In experiments on CdSnO3 (R-3), the band gap is 3.07 eV (ilmenite). ilmenite cadmium metastannate was studied in HSE06, where its computed least direct gap equals 2.92 eV.

Within HSE06, ScAl3C3 [R3m] is found to have a computed least direct gap of 2.41 eV.

Within HSE06, Ga2SiF6 [Fm-3m] is found to have a computed least direct gap of 5.38 eV.

Be₂Ti₅O₁₂ [P2/m, no. 10] was studied in r²SCAN+U, where its computed least direct gap equals 2.58 eV.

K₂SnGe₂O₇ [C2/c, no. 15] was studied in r2SCAN, where its computed least direct gap equals 3.45 eV.

LiLu₂NbO₆ [Pmn2₁, no. 31] was studied in HSE06, where its computed least direct gap equals 5.15 eV.

Within r²SCAN+D4, Hg₂OI [C2/m, no. 12] is found to have a computed least direct gap of 1.45 eV.

KZn₂(BO₃)Cl₂ [R32, no. 155] was studied in HSE06, where its computed least direct gap equals 5.96 eV.

Li₂HgO₂ [I4/mmm, no. 139] was studied in HSE06, where its computed least direct gap equals 2.12 eV.

thallium tungstate [P3̄m1, no. 164] was studied in HSE06, where its computed least direct gap equals 4.24 eV and its computed band gap with spin-orbit coupling equals 3.84 eV.

Within HSE06, 6H-cesium manganese fluoride is found to have a computed least direct gap of 5.74 eV.

Within PBE0, tetragonal double perovskite Sr₂CdWO₆ [I4/m, no. 87] is found to have a computed least direct gap of 5.48 eV and a density of 6.92 g/cm³.

Within HSE06, LiBiS₂ [C2/m, no. 12] is found to have a computed least direct gap of 1.36 eV.

CH₂PN [Cm, no. 8] was studied in r²SCAN+D4, where its computed least direct gap equals 4.54 eV.

Within r²SCAN+rVV10, Cs₂CdH₄ [I4̄m2, no. 119] is found to have a computed least direct gap of 2.43 eV.

LaYAl₂O₆ [Pmn2₁, no. 31] was studied in PBE, where its computed least direct gap equals 4.78 eV.

Within HSE06, Ac2ZnTiO6 [Fm-3m] is found to have a computed least direct gap of 4.92 eV.

Within HSE06, KNbS₃ [Cmc2₁, no. 36] is found to have a computed least direct gap of 1.55 eV and a density of 2.64 g/cm³.

Experimentally, CuInS2 (I-42d) has a band gap of 1.53 eV (bulk). copper indium sulfide [Pna2₁, no. 33] was studied in HSE06, where its computed least direct gap equals 1.24 eV.

Experiment gives GaSe (hexagonal, layered) a density of 5.03 g/cm³. Experiment gives GaSe (phase not stated) a smallest direct gap of 2.0 eV (single crystal, 298 K, E0 reflection peak at zone centre, same for both polarizations). Within HSE06+D3, gallium selenide [C2/m, no. 12] is found to have a computed least direct gap of 2.43 eV and a density of 5.15 g/cm³.

Ba₁₆Re₆O₃₇ [C2/m, no. 12] was studied in HSE06, where its computed least direct gap equals 2.58 eV.

Within HSE06, nitryl chloride [P2₁, no. 4] is found to have a computed least direct gap of 4.79 eV.

KSrBi [P4/nmm, no. 129] was studied in HSE06, where its computed least direct gap equals 1.27 eV and its computed band gap with spin-orbit coupling equals 0.80 eV.

As measured, CoP2 (P21/c) has a band gap of 0.34 eV (powder, temperature dependence of resistivity). cobalt diphosphide [P2₁/c, no. 14] was studied in HSE06, where its computed least direct gap equals 0.77 eV.